Crystal & Space group & System & Method & Remark & Result & observed \\
\hline
C12H14Cl4N2Pt & P-1 & - & r2SCAN+rVV10 & - & electron density of states mass 3.5 m_e; effective density of conduction states at 300 K 1.7e+20 per cm³; distance to the next conduction band 0.18 eV; hole mass 37 m_e; hole density of states mass 21 m_e; effective density of valence states at 300 K 2.4e+21 per cm³ & - \\
NdBi2O4Br & P4/mmm & - & r2SCAN & 4f levels left out & energy above hull 0.0 meV/atom; density 8.06 g/cm³; formation energy with spin-orbit coupling -2.020 eV/atom & - \\
Pt2 Ta1 & Cmcm & +0.75% uniaxial strain along [100] & PBEsol & - & volume 15.9 Å³/atom & unstrained Pt2 Ta1 (Cmcm): volume = 15.90 Å³/atom (diffraction) \\
Rh5 Sc6 & Immm & - & r2SCAN & - & colour CIELAB (L*) 71; colour CIELAB (a*) 5; colour CIELAB (b*) 8; colour CIELAB (C*) 9 & - \\
CuAlGeTe4 & I-4 & carriers: holes, per-atom: 0.05 & r2SCAN & - & superconducting temperature with 0.05 holes per atom in r2SCAN 0.0 K; superconducting temperature by anisotropic theory with 0.05 holes per atom in r2SCAN 0.0 K; electron-phonon coupling λ with 0.05 holes per atom in r2SCAN 0.24; logarithmic mean energy of the phonons that couple with 0.05 holes per atom in r2SCAN 9.2 meV & - \\
Ba2Si3O8 & P21 & - & r2SCAN & - & largest shear thickness coupling k2 0.1 %; largest clamped film e31f 0.08 C/m²; largest harvesting figure 0.1 GPa & - \\
monazite-type bismuth arsenate & - & - & HSE06 & - & calculated band gap 4.81 eV & - \\
Bi3 Fe1 O6 & Cmc2_1 & - & r2SCAN+U & - & volume 15.4 Å³/atom & - \\